Calculated properties

GGA-PBEsol run on hexagonal Hf2GaC (P6_3/mmc) (remark: without LO-TO splitting) finished: ω_max(Γ) = 612 1/cm
B3LYP run on quartz-type GeO2 (remark: without LO-TO splitting) finished: ω_max(Γ) = 952 1/cm; vs measured: highest zone-centre phonon = 960 cm⁻¹ (Raman)
r²SCAN run on orthorhombic La3CuO6 (Cmc2_1) (remark: without LO-TO splitting) finished: ω_max(Γ) = 557 1/cm
r²SCAN+D3(BJ) run on monoclinic Ga4TeSeS2 (Cm), biaxial ε_∥ = +2%, (100) plane (remark: without LO-TO splitting) finished: ω_max(Γ) = 332 1/cm
rev-vdW-DF2 run on 1T-TaSe2 (P-3m1), +2% uniaxial strain along [1-100], other dimensions held (remark: without LO-TO splitting) finished: ω_max(Γ) = 255 1/cm
GGA-PBEsol run on InAl3P4 (P-4m2), at 1 GPa (remark: without LO-TO splitting) finished: ω_max(Γ) = 456 1/cm
PET-OMAD-S (machine-learned potential) run on hexagonal LuTaN2 (P6_3/mmc) (remark: without LO-TO splitting) finished: ω_max(Γ) = 662 1/cm
r²SCAN+rVV10 run on monoclinic BaAsS2 (P2_1/c) (remark: has imaginary modes; without LO-TO splitting) finished: ω_max(Γ) = 376 1/cm